Simulation summary

Compound & Space group & Case & Functional & Remark & Result & experiment \\
\hline
YZnSi & P-6m2 & - & DFT (r2SCAN) & - & yttrium electric field gradient (V_zz) 1.37 ×10²¹ V/m²; asymmetry parameter of the electric field gradient at Y 0.00; zinc electric field gradient (V_zz) 2.35 ×10²¹ V/m²; asymmetry parameter of the electric field gradient at Zn 0.00; Zn quadrupolar coupling magnitude 6.94 MHz; max. NQR freq. (Zn) 2.08 MHz & - \\
PuBr3F & P1, no. 1 & - & r2SCAN+rVV10 & - & total spin magnetic moment with spin-orbit coupling 3.87 μB per formula unit & - \\
α-WSi2 & - & - & DFT (PBEsol) & - & B_0 234 GPa & bulk modulus 222 GPa \\
YB12 on InAlAs2(110) & - & - & DFT (r2SCAN) & - & interfacial energy 1.84 J/m² & - \\
Sb2Se2S & R-3m, no. 166 & carriers: electrons & hybrid DFT (HSE06) & - & minimum eigenvalue of the electron effective mass tensor at the HSE06 level 0.13 m_0; maximum eigenvalue of the electron effective mass tensor at the HSE06 level 0.39 m_0; n-type DOS effective mass m_d* at the HSE06 level 0.17 m_0; assured DOS mass m_d* for electrons from HSE06 0.17 m_0; HSE06 conduction-band complexity factor 1; assured electron Fermi-surface complexity factor N_v*K* at the HSE06 level 1 & - \\
La6NiSb2 & P-62m, no. 189 & - & r2SCAN+rVV10 & - & Fermi-level density of states 0.83 per eV per atom & - \\
perovskite LaYO3 & - & O interstitial, in the growth that favours it most & r2SCAN with HSE06 band edges & further charges may be stable & midgap formation energy -0.33 eV & - \\
LaRh2B2 & Fddd, no. 70 & - & DFT (r2SCAN) & - & boron electric field gradient (V_zz) -0.90 ×10²¹ V/m²; asymmetry parameter of the electric field gradient at B 1; B quadrupolar coupling magnitude 0.879 MHz; max. NQR freq. (B) 0.507 MHz & - \\
CuSbOS & Pbcm, no. 57 & - & DFT (r2SCAN) & - & ⟨V_Bader⟩(Cu) 13.8 Å³; ⟨V_Bader⟩(Sb) 19.1 Å³; ⟨V_Bader⟩(O) 13.3 Å³; ⟨V_Bader⟩(S) 23.0 Å³ & - \\
ordered PdSe0.5S1.5 & Pc, no. 7 & sheet, 3 layers & r2SCAN+rVV10 & - & nearest-neighbor distance averaged over all atoms 2.222 Å; thickness between the outermost atoms 20.55 Å; average spacing between adjacent layers 7.627 Å & - \\
C2H6N2O & P21/c, no. 14 & - & r2SCAN+rVV10 & - & atomic volume 8 Å³/atom & volume 8.20 Å³/atom (100 K, diffraction) \\
Sr4Pt2Cu & R-3m, no. 166 & - & DFT (r2SCAN) & - & electronic density of states N(E_F) with SO coupling 0.57 per eV per atom & - \\
Ta3AlC & Cmcm, no. 63 & - & DFT (r2SCAN) & - & mean atoms-in-molecules (AIM) charge on Ta 0.78 e; mean atoms-in-molecules (AIM) charge on Al -0.31 e; mean atoms-in-molecules (AIM) charge on C -2.04 e & - \\
Ti4NbIn5 & P4/mmm, no. 123 & - & DFT (r2SCAN) & - & formation enthalpy -0.2 eV/atom & - \\
Au6Cu5 & Immm & (001) surface, 11.8 Å film & DFT (r2SCAN) & - & nearest-neighbor distance averaged over all atoms 2.620 Å; film thickness (nucleus to nucleus) 10.40 Å; separation of the closest pair of atoms 2.587 Å & - \\
GdNi4In & F-43m, no. 216 & - & PBEsol+U & - & magnetization M 1.2 μ_B/atom & saturation moment per atom 1.15 μB (powder, 2 K, SQUID magnetometry) \\